Calculated properties

Cr2TiO4 (I41/amd)
functional: r2SCAN+U
remark: without LO-TO splitting
highest phonon wavenumber at q = 0 (without LO–TO splitting): 784 cm-1

ordered Sn0.25Ge0.75O2 (Cmmm)
functional: PBEsol
remark: without LO-TO splitting
highest phonon wavenumber at q = 0 (without LO–TO splitting): 804 cm-1

CaGaAlS4 (P4/nbm)
functional: PBEsol
remark: without LO-TO splitting
highest phonon wavenumber at q = 0 (without LO–TO splitting): 487 cm-1

MgScPdCu (F-43m)
functional: PBEsol
remark: without LO-TO splitting
highest phonon wavenumber at q = 0 (without LO–TO splitting): 276 cm-1

LaB2C2 (P4/mbm)
functional: r2SCAN
remark: without LO-TO splitting
highest phonon wavenumber at q = 0 (without LO–TO splitting): 1284 cm-1

ordered In0.5Ga0.25Al0.25Se (C2), ε_biax = +1.5% in the (001) plane
functional: PBEsol
remark: without LO-TO splitting
highest phonon wavenumber at q = 0 (without LO–TO splitting): 357 cm-1

ordered AgBr0.2I0.8 (I4/mmm), in the unit cell of Na5BrI4
functional: r2SCAN
remark: without LO-TO splitting
highest phonon wavenumber at q = 0 (without LO–TO splitting): 121 cm-1

Sc2Ti2BiSb (I4mm)
functional: HSE06
remark: without LO-TO splitting
highest phonon wavenumber at q = 0 (without LO–TO splitting): 265 cm-1

GeN3Cl (P2_1/m)
functional: PBEsol
remark: without LO-TO splitting
highest phonon wavenumber at q = 0 (without LO–TO splitting): 2147 cm-1

CsZnBiBr6 (P312), in the unit cell of CsCdBiBr6
functional: SOGGA
remark: without LO-TO splitting
highest phonon wavenumber at q = 0 (without LO–TO splitting): 166 cm-1

Ni3S (Cmcm), in the unit cell of Pd3S
functional: HSE06
remark: without LO-TO splitting
highest phonon wavenumber at q = 0 (without LO–TO splitting): 339 cm-1

Au2AgCoIn2 (C2)
functional: MACE-MPA-0 (machine-learned potential)
remark: not the ground state; without LO-TO splitting
highest phonon wavenumber at q = 0 (without LO–TO splitting): 177 cm-1

Ru7Al3 (C2/m)
functional: PET-OMAD-S (machine-learned potential)
remark: without LO-TO splitting
highest phonon wavenumber at q = 0 (without LO–TO splitting): 347 cm-1

cubic perovskite SrFeO3 (Pm-3m), +3% uniaxial strain along [001]
functional: PBEsol
remark: without LO-TO splitting
highest phonon wavenumber at q = 0 (without LO–TO splitting): 549 cm-1
measured: unstrained SrFeO3 (cubic perovskite, Pm-3m): highest zone-centre phonon = 559 cm⁻¹ (300 K, far-infrared ellipsometry)